DFT results

- monoclinic niobium oxytriiodide (C2), calculated at 300 K: r2SCAN+rVV10 median group velocity of heat-carrying phonons along the direction of highest thermal conductivity 3.0 km s⁻¹, median lifetime of heat-carrying phonons along the direction of highest thermal conductivity 4.3 ps
- tetragonal Sc₃MgCu₂ (P4/mmm): r²SCAN superconducting pairing gap 0.12 meV, relative spread of SC gap values 100 %, superconducting London penetration depth 58 nm, coherence length 530 nm, electronic specific heat coefficient γ including electron-phonon enhancement 13 mJ/(K² mol of formula units), total DOS at the Fermi level (both spins) 0.60 per eV per atom
- K3Pu2VS6 (C2/m): r²SCAN formation energy -1.74 eV per atom
- monoclinic Ca₂(BO₃)Cl (P2₁/c): r²SCAN volume 14.9 Å³/atom; vs observed: volume = 14.96 Å³/atom (diffraction)